{"formula": "CdNiSnSe4", "sg": "#82", "xc": "r2SCAN+rVV10", "remark": "not the ground state", "atomic volume [Å³ per atom]": 25.9}
{"formula": "Cu4Fe2SiGeS8", "sg": "Pm", "xc": "SevenNet-l3i5 (machine-learned potential)", "atomic volume [Å³ per atom]": 18.4}
{"formula": "Y2Cu2O3HSeS", "sg": "#166", "xc": "r2SCAN+D4", "atomic volume [Å³ per atom]": 14.4}
{"formula": "TiMnFeSi", "sg": "#216", "xc": "r²SCAN", "atomic volume [Å³ per atom]": 11.5}
{"formula": "CaYAu2", "sg": "#38", "xc": "r²SCAN", "atomic volume [Å³ per atom]": 24.2}
{"formula": "Sc6NiAg2", "sg": "#38", "xc": "r²SCAN", "atomic volume [Å³ per atom]": 21.1}
{"formula": "Sn3Zr2SSe9", "sg": "#156", "case": "uniaxial strain ∥ [11-20]: +3%", "xc": "rev-vdW-DF2", "atomic volume [Å³ per atom]": 25.9}
{"formula": "Ba2GeSe4", "sg": "#11", "measured": "volume = 30.72 Å³/atom (diffraction)", "xc": "r2SCAN+rVV10", "atomic volume [Å³ per atom]": 30.7}
{"formula": "HfZrCrMo3", "sg": "#160", "xc": "PET-OMat-S (machine-learned potential)", "atomic volume [Å³ per atom]": 17.4}
{"formula": "Rb2CeO3", "sg": "C2/m", "xc": "r²SCAN", "atomic volume [Å³ per atom]": 19.2}
{"formula": "Zr2GaAl5", "sg": "#55", "xc": "r²SCAN", "atomic volume [Å³ per atom]": 17.0}
{"formula": "KHgCdGaPo4", "sg": "I-4", "xc": "HSE06+D3", "atomic volume [Å³ per atom]": 33.8}